MgGeP2 (P-4m2, no. 115); PBEsol (remark: without LO-TO splitting); highest Γ-point phonon frequency 386 cm^-1
R-3m Ba3As2O8(0001) on I4/mcm TlInSe2(110); r2SCAN+rVV10; ideal work of separation (W_sep) 0.39 J m⁻²; shortest distance across the interface 2.66 angstrom; interface dipole potential -1.42 eV
gadolinium tantalum oxide Gd3TaO7 (Pnma, no. 62); r2SCAN; average net Bader charge per Gd atom 2.18 e; average net Bader charge per Ta atom 3.02 e; average net Bader charge per O atom -1.36 e
CO2 (Pa-3, no. 205); MACE-MPA-0+D3(BJ) (machine-learned potential); volume 17.3 Å3/atom [lab value: volume = 14.82 Å³/atom (150 K, diffraction)]
tetragonal SiS2 (I-42d, no. 122), p-type transport; HSE06+SOC; highest power factor normalised by the relaxation time at 300 K 17 ×10¹⁰ W/(m K² s); highest power factor normalised by the relaxation time at 600 K 42 ×10¹⁰ W/(m K² s); highest power factor normalised by the relaxation time at 900 K 53 ×10¹⁰ W/(m K² s)
Ta8Nb3Ge3C6As3 (C2/m, no. 12); r2SCAN; formation energy from the elements -0.56 eV atom⁻¹
samarium uranium selenide Sm2USe5 (Pnma, no. 62); HSE06 (remark: 4f levels left out); computed energy band gap 1.44 eV
potassium strontium uranium oxide K2SrU2O7 (I4/mmm, no. 139); r2SCAN+U; U–O nearest-neighbor distance 1.99 angstrom; K–O nearest-neighbor distance 2.63 angstrom; Sr–O nearest-neighbor distance 2.87 angstrom
BeO (P63mc), Cl migration by the interstitial mechanism, wurtzite, charge +1; r2SCAN; Em in the (0 0 1) plane 1.94 eV; migration barrier ΔEm in all three dimensions (upper limit) 1.99 eV
intermetallic YGaAl4 (Immm, no. 71); r2SCAN; L* 87; a* (CIELAB colour) 1; b* -3; colour coordinate C* (CIELAB) 3
SrCl2F8 (I422, no. 97); r2SCAN; hole effective mass along c 26 m₀
ZnInPS (R3m, no. 160), Ga dopant on a Zn site, substitution level 1/7; r2SCAN+D3(BJ)-ATM; computed largest energy gap near the Fermi level 0.563 eV; computed occupied-unoccupied gap 0.000 eV
intermetallic Mg8Ag6In (R-3, no. 148); r2SCAN; reflectance (λ = 450 nm) 64 %; reflectance (λ = 550 nm) 63 %; reflectance (λ = 633 nm) 69 %; reflectance (λ = 650 nm) 71 %
intermetallic CaMgCu2 (Pnma, no. 62); r2SCAN; average net Bader charge per Ca atom 1.32 e; average net Bader charge per Mg atom 1.20 e; average net Bader charge per Cu atom -1.26 e
Sr3AgGa (Cmcm); r2SCAN+rVV10; imaginary part of the interband dielectric function at 3 eV 5.1; imaginary part of the interband dielectric function at 5 eV 4.0
intermetallic PtPdAgGa (P4mm, no. 99); HSE06; density of electronic states g(E) within roughly 0.4 eV on either side of the Fermi level 0.220 states/eV per atom; Voigt–Reuss–Hill shear modulus 52.18 GPa; isotropic Young's modulus in the Voigt–Reuss–Hill (VRH) scheme 140.2 GPa; C11 227.9 GPa; C12 103.1 GPa; C13 123.8 GPa